Computed values

crystal	space group	measured	functional	result
Mg3TeSe2	Imm2	-	the RPA on the volume (on PBEsol's orbitals)	equilibrium volume V0 within the random phase approximation (RPA) 28.31 A^3/atom
Co4O(PO4)2Cl	C2	-	r2SCAN+U	density ρ 4.06 g/cm3; energy relative to competing phases 28 meV atom⁻¹
Na2C2	I4_1/acd	volume 17.13 Å³/atom (diffraction)	DFT (r2SCAN)	volume 18 A^3/atom
NaAu2	Fd-3m	-	DFT (r2SCAN)	density ρ 11.46 g/cm3; energy relative to competing phases -76 meV atom⁻¹; cohesive energy per atom 3.03 eV per atom; DOS at EF 0.25 per eV per atom